Calculated properties

compound, space group, system, method, remark, result, measured
CsRb2Ir3Se6, Cm, lattice parameters set to CsRb2Ir3S6 values, MACE-MPA-0 (machine-learned potential), without LO-TO splitting, highest Γ-point phonon frequency 235 1/cm, -
Cd2InSbO6, R3, +0.75% uniaxial strain along [0001], GGA-PBEsol, -, cell volume per atom 13 Å3/atom, -
MgPd8Zn2, C2/m, -, r2SCAN meta-GGA, -, g(EF) 0.45 per eV per atom, -
rock-salt zinc sulphide, -, -, GGA-PBEsol, -, C44 54.31 GPa; Poisson's ratio from the Hill-averaged bulk and shear moduli 0.282; polycrystalline longitudinal sound velocity 5.759 km s⁻¹; polycrystalline transverse sound velocity 3.173 km s⁻¹; Debye temperature from elastic constants 419.9 K, "ZnS (F-43m): longitudinal speed of sound 5.4 km/s (from the elastic moduli and density), transverse speed of sound 2.78 km/s (from the shear modulus and density); ZnS (phase not stated): Poisson's ratio 0.29 (CVD), Debye temperature 315 K (calorimetric, limit T to 0 K)"
Ni2PdSn, P63/mmc, -, GGA-PBEsol, -, minimum optical phonon frequency ω_min at the Γ point (imaginary modes negative) 74.78 1/cm, -
α-magnesium chloride, R-3m, +1.8% [1-100]/[11-20] shear strain, optPBE-vdW, -, calculated band gap Eg 5.5 eV, unstrained MgCl2 (R-3m): band gap 9.2 eV
Cs3TaTe2S2, Fmm2, -, HSE06 hybrid DFT, -, calculated band gap Eg 2.7 eV, -
La2SeS2, Immm, -, HSE06 hybrid DFT, -, high-frequency dielectric constant ε∞ 5.00; refractive index (RI) 2.24; birefringence Δn 0.125; electronic zero-frequency reflectivity R(0) 0.146; high-frequency polarizability α∞ 22.5 Å³ per formula unit, -
Hf3Mn2Si3, Cmcm, -, r2SCAN meta-GGA, -, bulk modulus B 136 GPa, -
K2YNb5O15, P4/mbm, -, r2SCAN meta-GGA, -, n(K 3p) per atom summed over filled states 6.0; centroid of the occupied K 3p PDOS (E_VBM = 0) -11.63 eV; n(Y 4d) per atom summed over filled states 1.0; centroid of the occupied Y 4d PDOS (E_VBM = 0) -2.79 eV; n(Nb 4d) per atom summed over filled states 2.5; centroid of the occupied Nb 4d PDOS (E_VBM = 0) -3.99 eV, -
ordered Hf1.5Zr0.5Rh, P4mm, -, r2SCAN meta-GGA, -, "intraband plasma frequency 4.01 eV; Fermi velocity vF (rms) 4.10 ×10⁵ m/s; product of electrical resistivity ρ and carrier mean free path λ 13.5 ×10⁻¹⁶ Ω m²; ħω_p,min 3.50 eV; max. plasma freq. 4.24 eV; ρλ product along the best axis 12.1 ×10⁻¹⁶ Ω m²", -
MgTa2N3, P63/mcm, (11-20)-oriented surface, r2SCAN meta-GGA, -, DFT-r2SCAN adsorption energy of atomic hydrogen -1.17 eV; DFT-r2SCAN adsorption energy of atomic sulfur -3.70 eV; E_ads(H) − E_ads(S) (r2SCAN) 2.53 eV, -
TiRuO3, R-3, "neutral Ru vacancy, periodic cell with 40 atoms", TASK, -, total magnetization of the cell 2 μB; maximum local spin moment 0.342 μB, -
Ga2GeO5, Cmcm, -, HSE06 hybrid DFT, -, calculated band gap Eg 4.5 eV, -
HfSnGe2O8, Imm2, -, r2SCAN meta-GGA, -, minimum optical phonon frequency ω_min at the Γ point (imaginary modes negative) 68.20 1/cm, -
Ca2Pt2Au, C2/c, -, r2SCAN meta-GGA, -, interband ε2 at 0.5 eV 38; interband ε2 at 0.75 eV 39; interband ε2 at 1 eV 28; interband ε2 at 1.25 eV 18; interband ε2 at 1.5 eV 17; interband ε2 at 2 eV 15, -
PdSeO3 (palladium selenite), C2/m, -, r²SCAN with spin–orbit coupling, "The undoped crystal's own electrons and holes change the coefficient by 10 μV/K or more up to 10¹⁸ per cm³ at 600 K and up to 10¹⁹ at 900 K, and the second set's often at heavier doping and lower temperature too. Those values, of which some even have their sign reversed, hang on the gap, and on giving electrons and holes the same relaxation time. r2SCAN usually makes a gap too narrow. HSE06 gives these bands a gap of 2.18 eV", thermoelectric power of the undoped crystal at 600 K with density-of-states scattering -461 μV K⁻¹; thermoelectric power of the undoped crystal at 900 K with density-of-states scattering -326 μV K⁻¹, -
PdPtGeSi, Pmc21, -, GGA-PBEsol, -, density of states within about 0.2 eV of the Fermi energy 0.243 states/eV per atom; modulus of rigidity (Hill average) 66.20 GPa; isotropic Young's modulus in the Voigt–Reuss–Hill (VRH) scheme 175.3 GPa; Poisson's ratio from the Hill-averaged bulk and shear moduli 0.324; polycrystalline longitudinal sound velocity 4.845 km s⁻¹; polycrystalline transverse sound velocity 2.470 km s⁻¹, -
CuAl2Se4, P-42m, -, r2SCAN meta-GGA, -, mean Bader basin volume V_Bader of Cu 15.0 Å³; mean Bader basin volume V_Bader of Al 6.3 Å³; mean Bader basin volume V_Bader of Se 34.0 Å³, -
YMgCu2Si2, P-3m1, -, r2SCAN meta-GGA, -, Bader partial charge averaged over Y sites 1.68 e; Bader partial charge averaged over Mg sites 1.63 e; Bader partial charge averaged over Cu sites -0.66 e; Bader partial charge averaged over Si sites -1.00 e, -
TaAuZn2, P4/mmm, -, r2SCAN meta-GGA, -, "colour parameter L* 78; CIELAB a* (+ red, − green) 4; CIELAB b* 5; C*ab 6", -
KAsF6, R-3, -, r2SCAN meta-GGA, -, % change in a per 1% change in cell volume 0.34; Δc/c (%) per 1% ΔV/V 0.32, -
CuNiSn4, R-3m, -, DFT-LDA, -, cell volume per atom 20 Å3/atom, -
non-crystalline Si-Sr-O (cation ratio Si:Sr = 75:25), -, -, a learned potential, -, density 2.835 g cm⁻³; atomic number density 66.168 atoms/nm³; mean coordination of the cations 4.656, -
InGa2AlP4, I-4, "neutral Ga-on-In antisite, 40-atom cell", DD-r²SCANH, -, calculated maximum bandgap in the neighbourhood of the Fermi energy 2.485 eV; calculated E_LUMO − E_HOMO 2.485 eV, -
Rh5Ga4Sn, P4/mmm, -, r2SCAN meta-GGA, -, 4d-projected local density of states at the Fermi level per eV per rhodium atom 0.39; 4s-projected local density of states at the Fermi level per eV per gallium atom 0.047; 4p-projected local density of states at the Fermi level per eV per gallium atom 0.10; 5s-projected local density of states at the Fermi level per eV per tin atom 0.089; 5p-projected local density of states at the Fermi level per eV per tin atom 0.25, -
Ba2In, Pnma, -, r2SCAN meta-GGA, -, density 4.83 g cm⁻³, -
ordered MgS0.8Se0.2, R3m, -, r2SCAN meta-GGA, -, cell volume per atom 23 Å3/atom, -
tetragonal bismuth chloride oxide, -, antisite O on the Cl sublattice, DD-RSH-CAM, -, acceptor ionization energy (0/1-) 1.71 eV; E_CBM - E(0/1-) 2.35 eV, -
CsAu3Si2, Pmmn, (101)-oriented surface, r2SCAN meta-GGA, -, γ_surf 0.6 J/m², -
In2Ga5As5Sb2, R3m, pressurized to 2 GPa, r2SCAN meta-GGA, -, (V − V0)/V0 -3.050 %, -
Ti4NiRh3, P4/mmm, -, r2SCAN meta-GGA, -, cell volume per atom 14 Å3/atom, -